We ran PET-OMat-S (machine-learned potential) on ZrAlFe3Co (R3m, rhombohedral) (remark: not the ground state) and found that its bulk modulus B0 is 108 GPa.
When Sr3AlV2O9 (P-3m1, trigonal) is calculated with r2SCAN+U, the PDOS(EF) of strontium 4d orbitals per eV per atom of Sr is 0.020, the PDOS(EF) of aluminum 3p orbitals per eV per atom of Al is 0.006, the PDOS(EF) of vanadium 3d orbitals per eV per atom of V is 1.09 and the PDOS(EF) of oxygen 2p orbitals per eV per atom of O is 0.078.
When CsCr5S8 (C2/m) (at 600 K) is calculated with r²SCAN, the frequency at which the normalised accumulated lattice thermal conductivity reaches 50% is 91 cm⁻¹ and the frequency at which the normalised accumulated lattice thermal conductivity reaches 90% is 192 cm⁻¹.
When PbHCl3 (P-1, triclinic) is calculated with r2SCAN+rVV10, the effective mass of holes at 2° to the bc-plane normal is 1.1 mₑ, the hole effective mass at 8° from the b axis is 2.3 mₑ and the mh at 8° to the (001) plane normal is 22 mₑ.
We ran PBEsol on SnCd3SSe3 (R3m, rhombohedral) (at 1.5 GPa) (remark: without LO-TO splitting) and found that its highest Γ-point phonon frequency is 220 cm⁻¹.
When Rb2Eu(CO3)2 (R-3m, rhombohedral) is calculated with r²SCAN, the Js is 0.47 T.
We ran r2SCAN+SOC on electron transport in SrTa2V2O11 (Cm, monoclinic) and found that its maximum power factor divided by relaxation time at 300 K is 4.3 ×10¹⁰ W/(m K² s), its maximum power factor divided by relaxation time at 600 K is 11 ×10¹⁰ W/(m K² s) and its maximum power factor divided by relaxation time at 900 K is 18 ×10¹⁰ W/(m K² s).
We ran PBEsol+SOC on Ir2NbAl (P4/mmm, tetragonal) and found that its a-axis resistivity at 300 K is 11 μΩ-cm and its resistivity parallel to c at 300 K is 9.3 μΩ-cm.
When TiTaFeCo (F-43m, cubic) is calculated with mBEEF, the E_f is -0.35 eV atom⁻¹.
We ran r2SCAN+rVV10 shifted to the HSE06 gap on AtI (Cmcm, orthorhombic) and found that its long-wavelength refractive index is 2.87, its optical dielectric constant is 8.22, its refractive index at 589 nm is 3.70, its optical anisotropy Δn in the long-wavelength limit is 1.634, its Δn(589 nm) is 2.760 and its direct-transition absorption onset at α = 1 × 10⁴ cm⁻¹ is 2.27 eV.
When RuZn6 (Fm-3m, cubic) is calculated with rSCAN, the mean density of states in a window of roughly ±0.2 eV centred on EF is 0.383 states/eV per atom.
We ran r2SCAN+U on CaCo3V4O12 (P1, triclinic) and found that its C45 is -11.9 GPa, its C46 is -10.1 GPa and its C56 is 9.4 GPa.
When NdCuW2O8 (P-1, triclinic) is calculated with r²SCAN, the percentage lattice strain Δa/a at 1% volume dilatation is 0.29, the Δb/b (%) per 1% ΔV/V is -0.02 and the linear strain along c (%) per 1% increase in volume is 0.59.
Experimentally, BaO (Fm-3m) has a formation enthalpy of -548 kJ/mol (quoted experimental value) and a cohesive energy of 233.3 kcal/mol. We ran the RPA on formation and cohesion (on r2SCAN's orbitals) on NiAs-type BaO (P63/mmc) and found that its RPA-calculated E_form is -2.78 eV atom⁻¹ and its atomisation energy per atom within the random phase approximation (RPA) is 4.91 eV atom⁻¹.
We ran r2SCAN+rVV10 on Rh5Au (P4/mmm, tetragonal) (on the lattice of Pt5Au) and found that its calculated energy band gap is 0.00 eV.
We ran r²SCAN on LaBiF6 (Amm2, orthorhombic) and found that its electron m* (∥ c) is 0.81 mₑ, its electron effective mass along the b axis is 0.85 mₑ and its electron effective mass along [100] is 6.0 mₑ.
When a S-site vacancy (V_S) in Mg2HgS3 (Fdd2, orthorhombic) (site 16b at 0.01 0.08 0.88) is calculated with r2SCAN with HSE06 band edges (remark: further charges may be stable), the (2+/0) defect level above the top of the valence band is 1.35 eV, the (2+/0) defect level below the bottom of the conduction band is 1.40 eV, the (0/2-) defect level above the top of the valence band is 2.58 eV and the (0/2-) defect level below the bottom of the conduction band is 0.17 eV.
We ran r²SCAN on Ti3IrAl2C (Fd-3m) and found that its unscreened free-carrier plasma energy ħω_p is 1.58 eV, its lowest-energy plasmon is 19.04 eV, its solar absorptivity of the opaque material is 45 %, its luminous transmittance of a 10 nm thick film is 27 % and its average interband dielectric loss factor ε″ over the 800–2500 nm band is 42.
We ran MACE-MPA-0 (machine-learned potential) on CoGa2 (P4/mmm, tetragonal) (+1% biaxial strain in the (110) plane) and found that its volume is 14.9 Å³ per atom.
We ran r²SCAN on LaPd3Ge2 (P63/mmc, hexagonal) and found that its average Bader volume of La is 22.2 Å3, its average Bader volume of Pd is 18.2 Å3 and its average Bader volume of Ge is 17.9 Å3.
When Ni11Ge2Se4 (P4mm, tetragonal) is calculated with r2SCAN+rVV10, the E_f is -0.29 eV atom⁻¹.
We ran r²SCAN on Li4In3RhO8 (R-3m, rhombohedral) and found that its volume is 10.5 Å³ per atom.
When Fr2AuAsCl6 (Fm-3m, cubic) is calculated with HSE06, the calculated energy band gap is 0.80 eV.
We ran EAM (force field) on CuAu-type NiPt (remark: without LO-TO splitting) and found that its highest Γ-point phonon frequency is 245 cm⁻¹.
We ran HSE06 on Li5Cu3O6 (P1, triclinic) and found that its calculated smallest direct band-gap energy Eg,dir is 2.00 eV.
We ran r2SCAN+rVV10 with HSE06 band edges on a N-site vacancy (V_N) in C9H7NO4Zn (C2/c, monoclinic) and found that its zero-phonon energy for hole capture at a centre of charge -1 is 3.10 eV, its Franck-Condon shift dFC for capture of a hole by a center of charge -1 is 0.59 eV, its average phonon energy for hole capture in charge state -1 is 125 meV, its classical activation barrier to radiationless hole capture at a centre of charge -1 is 2.68 eV, its photoluminescence peak energy for radiative recombination of a valence-band hole with the defect in charge state -1 is 2.51 eV and its photoluminescence linewidth at 300 K for recombination of a valence-band hole with the defect in charge state -1 is 0.64 eV.
We ran DD-RSH-CAM on a Te-site vacancy (V_Te) in Zn4TeSe3 (R3m, rhombohedral) and found that its (2+/0) defect level above the top of the valence band is 0.32 eV, its (2+/0) defect level below the bottom of the conduction band is 1.68 eV, its (0/2-) defect level above the top of the valence band is 1.88 eV and its (0/2-) defect level below the bottom of the conduction band is 0.13 eV.
When AgC12N2H8Cl (C2, monoclinic) is calculated with r2SCAN+rVV10, the electric field gradient Vzz at Cl is 8.11 ×10²¹ V/m², the (Vxx − Vyy)/Vzz at the Cl site is 0.46, the size of the Cl NMR quadrupolar coupling CQ is 16.0 MHz and the highest Cl NQR frequency is 8.29 MHz.
When the 155Gd Mössbauer spectrum of GdMg2Ag (Fm-3m, cubic) is calculated with r²SCAN, the gadolinium isomer shift δIS (rel. to source in SmPd3 matrix) is 0.46 mm/s, the gadolinium nuclear quadrupole coupling e²Qq is 0.32 mm/s, the electric field gradient Vzz at Gd is 0.72 ×10²¹ V/m² and the (Vxx − Vyy)/Vzz at the Gd site is 0.00.
We ran r²SCAN on Y5ZrZn6 (Cmmm, orthorhombic) and found that its volume is 21.8 Å³ per atom.
We ran r²SCAN on Ba2Au6AlSi (Immm) and found that its spectral width of the indefinite-permittivity range is 0.00 eV and its average interband dielectric loss factor ε″ over the 800–2500 nm band is 30.
When a film of Pnma SrRuO3(100) on P-43m Cu3TaSe4(110) is calculated with r2SCAN+rVV10 (remark: this method failed a lab check: work of separation), the work of separation per unit area is 1.05 J/m².